Calculated properties

AlSb (F-43m) by r2SCAN+rVV10, averaged at 300 K => average hole effective mass 0.38 m₀; vs lab value: hole mass = 0.4 m_e
LiBiSe2 (No. 164) by r2SCANh => net spin moment 0.00 μ_B/atom
rhombohedral KNbO3 (No. 160) by r²SCAN => V/N 13.0 Å^3/atom; vs lab value: KNbO3 (P4mm): volume = 12.98 Å³/atom (diffraction)
HgVF6 (No. 2) by r2SCAN+rVV10 => formation energy -2.58 eV atom⁻¹
WCu2Pt (No. 123) by GGA-PBEsol => formation energy 0.31 eV atom⁻¹
RbTl3Br4 (Pm-3m) by r2SCAN+rVV10 => net spin moment 0.00 μ_B/atom
thortveitite-type Sc2Ge2O7 (C2/m) by HSE => calculated band gap Eg 6.33 eV
NaYbS2 (No. 166) by r²SCAN => crystal density 4.91 g/cm^3, cohesive energy 4.16 eV atom⁻¹, density of states at the Fermi energy 0.49 per eV per atom
Hf2VSe6 (C2/m), sheet, 1 layer by PBE+D3(BJ) => cleavage energy 0.47 J m-2
LiYPtSb (No. 216), (3 3 1) slab by r²SCAN => surface formation energy 0.18 J m-2
ordered ZnTe0.75S0.25 (No. 31) by r2SCAN+rVV10 => calculated minimum direct band gap 1.88 eV
half-Heusler TaFeSb by WC => V/N 17.1 Å^3/atom
GaPSeS3 (No. 14) by r2SCAN+rVV10 => V/N 24.0 Å^3/atom
NaNCO (No. 160), P = 8 GPa by GGA-PBEsol => lowest optical phonon frequency at Γ (imaginary shown as negative) 166.3 cm-1
CsCrF3 (I4/mcm) by r2SCAN+U => maximum magnetic moment on an individual atom 3.08 μB, magnetic polarization J 0.00 T, FM stabilisation energy against the most favourable competing order -6 meV per magnetic atom
La2PI (No. 166) by r2SCAN+rVV10 => crystal density 5.83 g/cm^3, decomposition energy ΔEd (compound minus competing phases) -45 meV/atom, cohesive energy 5.05 eV atom⁻¹, density of states at the Fermi energy 0.40 per eV per atom
Bi2B3O6(PO4) (No. 1) by r²SCAN => crystal density 5.35 g/cm^3, decomposition energy ΔEd (compound minus competing phases) 54 meV/atom, cohesive energy 5.60 eV atom⁻¹
ordered Mg2Ge0.5Si0.5O4 (No. 156) by SevenNet-0 (machine-learned potential) => lowest optical phonon frequency at Γ (imaginary shown as negative) 124.4 cm-1
Al3AsP2 (No. 36) by a fit to the RPA's screening (on r2SCAN's bands) => range-separation parameter of the model dielectric function 1.20 Å⁻¹
K2AgCuF6 (No. 225) by r²SCAN => magnetic polarization J 0.00 T
GaSe:Mg ([Mg] = 10^18 cm⁻³, growth temperature 800 °C, anion share 1) by VASP (PBEsol) => log₁₀ of the hole density in cm⁻³ 17.80
zinc-blende CdTe, -0.5% isotropic strain within the (001) plane by GGA-PBE => calculated band gap Eg 0.61 eV; vs lab value: unstrained CdTe (zinc blende, F-43m): band gap = 1.5 eV
LiBaP (No. 187) by r2SCAN+rVV10 => crystal density 3.87 g/cm^3, decomposition energy ΔEd (compound minus competing phases) 38 meV/atom, cohesive energy 3.54 eV atom⁻¹
Al2GeSe3Br2 (No. 164) by r2SCAN+D4 => crystal density 3.91 g/cm^3, decomposition energy ΔEd (compound minus competing phases) 36 meV/atom
NaCa2N (No. 63) by r²SCAN => V/N 27.1 Å^3/atom
Li2FeF4 (No. 5) by r2SCAN+U (remark: the magnetic order is undecided) => maximum magnetic moment on an individual atom 3.47 μB, magnetic polarization J 0.62 T
Hf2MnNi (No. 225) by r²SCAN => net spin moment 0.25 μ_B/atom
YScInN3 (No. 156) by PET-OMat-S+D3(BJ) (machine-learned potential) => formation energy -1.29 eV atom⁻¹
CaPa2N4 (No. 10) by r²SCAN (remark: without LO-TO splitting) => ω_max(Γ) 634 cm-1
AgAlGe (No. 40) by r²SCAN => mean absorption cross section per unit volume of a small sphere in water at wavelengths from 700 to 1350 nm 1.7 μm² per μm³, mean absorption cross section per unit volume of a small sphere in water at wavelengths from 400 to 700 nm 5.9 μm² per μm³
AgAlSeS (P3m1) by r²SCAN => conduction-band effective mass 0.37 m₀
ThSnF8 (No. 25), start: r²SCAN by G0W0@r2SCAN => smallest direct energy gap from single-shot GW with r²SCAN orbitals and eigenvalues 7.58 eV, difference between the direct and fundamental band gaps (G0W0 from r2SCAN) 0.08 eV